Simulation summary

According to r2SCAN+rVV10, Cl₁₅MnZr₆ (space group #229) has a Mn–Zr nearest-neighbor distance of 2.45 Å and a Zr–Cl nearest-neighbor distance of 2.55 Å.

According to r2SCAN meta-GGA, the Bi₆O₁₂Ru(101̄) surface (space group #2) (top layer Bi, then O and BiO) has a surface energy σ of 0.31 J m-2.

At the GGA-PBEsol level, LaP₄ScY₂ (space group #74) (Imma order with 46% unlike pairs) shows a relative energy E_rel (reference: P2/m ordering) of 0.012 meV atom⁻¹.

At the MACE-MPA-0 (machine-learned potential) level, Al₂Co₂Si (space group #164) shows a softest optical mode frequency at q = 0 (negative if unstable) of 198.5 cm-1.

According to r2SCAN meta-GGA, the Si₂ThY(112) surface (space group #63) has a surface energy σ of 1.29 J m-2.

According to r2SCAN+rVV10 with HSE06 band edges, I4/mcm W5Si3(101) on I-42d CuBS2(101) (remark: this method failed a lab check: a barrier's change between two metals on one substrate) has a Schottky barrier height for electrons of 1.70 eV and a Schottky barrier height for holes of 1.04 eV.

At the HSE06 hybrid DFT level, La2O2(SeO4) (space group C2/c) shows a static k value of 14.9.

At the r2SCAN + spin-orbit coupling level, Cr₂NiPd₉ (space group #123) shows a Ni orbital moment for magnetization along the c axis of 0.103 Bohr magnetons and an orbital moment per Ni atom (M ∥ a) of 0.104 Bohr magnetons.

At the HSE06 + spin-orbit coupling level, holes in the valence band of barium hexatitanate (space group #2) shows a thermopower S with 1e+18 carriers/cm³ at 600 K of 747 μV/K, a thermopower S with 1e+19 carriers/cm³ at 600 K of 549 μV/K, a thermopower S with 1e+20 carriers/cm³ at 600 K of 352 μV/K and a thermopower S with 1e+21 carriers/cm³ at 600 K of 170 μV/K.

According to r2SCAN meta-GGA, AlSi₃W₂ (space group #5) has a volumetric mass density of 9.67 g/cm3, an energy relative to competing phases of 10 meV atom⁻¹, an E_coh of 5.86 eV per atom and a total density of states (TDOS) at E_F of 0.25 per eV per atom.

According to r2SCAN + spin-orbit coupling, conduction electrons in F₂NaNbO₂ (space group #14) has a thermopower S with 1e+18 carriers/cm³ at 600 K of -783 μV/K, a thermopower S with 1e+19 carriers/cm³ at 600 K of -585 μV/K, a thermopower S with 1e+20 carriers/cm³ at 600 K of -386 μV/K and a thermopower S with 1e+21 carriers/cm³ at 600 K of -183 μV/K.

According to r2SCAN meta-GGA, AmBa₂O₆Pt (space group #12) has a m*_h (15° off [101̄]) of 4.7 m0, an effective mass of holes in the b direction of 5.6 m0 and a m*_h (15° off [101]) of 5.9 m0.

At the r2SCAN meta-GGA level, ScMg4Zn5 (space group P4/mmm) shows a mean Bader charge on scandium atoms of 1.37 e, a mean Bader charge on magnesium atoms of 1.54 e and a mean Bader charge on zinc atoms of -1.50 e.

According to r2SCAN meta-GGA, the (0001) surface of Hf2PtAl3 (space group R-3m) (ending in 3 Al over Hf) has a WF of 4.56 eV.

According to r2SCAN+D4, Ge₂I₂Te (space group #166) has a magnetic moment of 0.00 μB per atom.

According to r2SCAN+rVV10, trigonal SiO₂(011̄1)/cubic Ag₂O(110) has a shortest nearest-neighbour distance across the interface of 1.61 Å.

According to EAM (force field), Mo₂Ta₃ (space group #166) (remark: without LO-TO splitting) has a top zone-centre optical mode of 219 cm-1.

According to rev-vdW-DF2, the (10-10) surface of MgRh2 (space group P63/mmc) (4.4 Å film) has a WF of 4.37 eV.

According to r2SCAN+rVV10, MgSb2 (space group Immm) has an ω_p (E ∥ a) of 4.92 eV, a b-axis plasma energy ħω_p of 4.84 eV, a c-axis plasma frequency of 6.34 eV and a max. eigenvalue of the ω_p tensor of 6.34 eV.

According to r2SCAN meta-GGA, F₂H₂K₂Mg (space group #139) has an E_hull of 22 meV atom⁻¹, an E_coh of 3.26 eV per atom and a volumetric mass density of 2.32 g/cm3.

According to HSE06+D3, strontium hafnium selenide (space group #62) has a calculated band-gap energy of 0.72 eV.

According to r2SCAN meta-GGA, a dilute Fe solute in YZr5N4 (space group C2/m) has a Fe solution energy E_sol of 2.40 eV, an enthalpy of dissolution per Fe atom at saturation of 2.58 eV and a Fe impurity relaxation volume Ω_rel of -5.5 Å3.

At the DD-RSH-CAM level, N on O's site in Ca3In2Si3O12 (space group Ia-3d) (remark: further charges may be stable) shows a (−1/0) thermodynamic transition level above the valence band edge of 4.43 eV and a (−1/0) thermodynamic transition level below the conduction band edge of 3.09 eV.

At the r2SCAN meta-GGA level, Ag₃F₈Pt (space group #21) shows a density of states at the Fermi level with spin-orbit coupling of 0.46 per eV per atom.

According to r2SCAN with HSE06 band edges, Cl incorporated on the O sublattice in magnesium tantalate (space group #60) (site 8d at 0.08 0.12 0.59) (remark: further charges may be stable) has a (0/+1) thermodynamic transition level above the valence band edge of 4.23 eV and a (0/+1) thermodynamic transition level below the conduction band edge of 1.53 eV.

At the rev-vdW-DF2 level, gamma-germanium telluride (space group #62) (at 2 GPa) shows an optical transition energy (median) of 1.142 eV.

According to r2SCAN+rVV10, NdRbSe₄Si (space group #11) (remark: 4f levels left out) has an E_hull of 0.0 meV atom⁻¹ and a volumetric mass density of 4.68 g/cm3.

At the r2SCAN meta-GGA level, NbO₆RuSr₂ (space group #194) shows a G-modulus of 70 GPa and an elastic modulus of 185 GPa.

According to SevenNet-l3i5 (machine-learned potential), AsGa₂In₂P₂Sb (space group #3) (at 2 GPa) has a softest optical mode frequency at q = 0 (negative if unstable) of 61.18 cm-1.

According to GGA-PBEsol, Mg2Zn2Se3Te (space group Cm) has a CBM effective mass of 0.43 m0.

At the r2SCAN meta-GGA level, CsH₂NaS₂ (space group #87) shows a V_zz at the S nucleus of 18.0 ×10²¹ V/m², an EFG asymmetry parameter η at the S site of 0.08, a modulus of the sulfur nuclear quadrupole coupling e²Qq/h of 30.1 MHz and a highest ν_NQR(S) of 15.1 MHz.

At the PET-OMat-S+D3(BJ) (machine-learned potential) level, low quartz (silica) (+0.5% uniaxial strain along [0001]) shows an atomic volume of 12.7 Å3/atom. In the lab, unstrained SiO2 (P3221) shows a volume of 12.55 Å³/atom (diffraction).